crystal, symmetry, case, expt., theory, remark, result
Sr2PbO4, I4/mmm, on the lattice of Sr2GeO4, "Sr2PbO4 (Pbam): optical gap = 1.75 eV (roughly, at room temperature, by diffuse reflectance, on a powder)", RS-DDH+SOC, -, calculated minimum direct energy gap 5.692 eV
CrTe2, P63/mmc, -, -, r2SCAN+rVV10, not the ground state; doubtful, calculated minimum direct energy gap 0.556 eV
S₇Se₃Sn₃Ti₂, P3m1, +0.75% [112̄0] uniaxial strain, -, r2SCAN+D3(BJ), doubtful, calculated minimum direct energy gap 0.407 eV
LiS, P1̄, fixed LiSe cell, -, r2SCAN, -, calculated minimum direct energy gap 2.282 eV
Au₃PSe₄, Pmn2₁, -, -, PBE0, -, calculated minimum direct energy gap 2.169 eV
In₂Se₄Zn, R3m, fixed ZnIn₂S₄ cell, unstrained In2Se4Zn (phase not stated): smallest direct gap = 2.0 eV, HSEsol, -, calculated minimum direct energy gap 1.210 eV
Cu₂MgSe₄Sn, Pmn2₁, -, -, HSE06, -, calculated minimum direct energy gap 1.058 eV
Pb₄Se₅Sn, C2/m, "(100) slab, 12.4 Å thick", -, HSE06, -, calculated minimum direct energy gap 1.206 eV
HfZrO4, P21/m, -, -, mTASK, -, calculated minimum direct energy gap 6.101 eV
Mg₃Pb₄S₇, R3̄m, -, -, HSE06, -, calculated minimum direct energy gap 1.379 eV
LaO₆SbSn, P312, "(112̄0) slab, 10.7 Å thick", -, HSE06, -, calculated minimum direct energy gap 4.064 eV
La3Cu3Sb4, I-43d, -, -, HSEsol, -, calculated minimum direct energy gap 0.603 eV; median energy of optical transitions 2.452 eV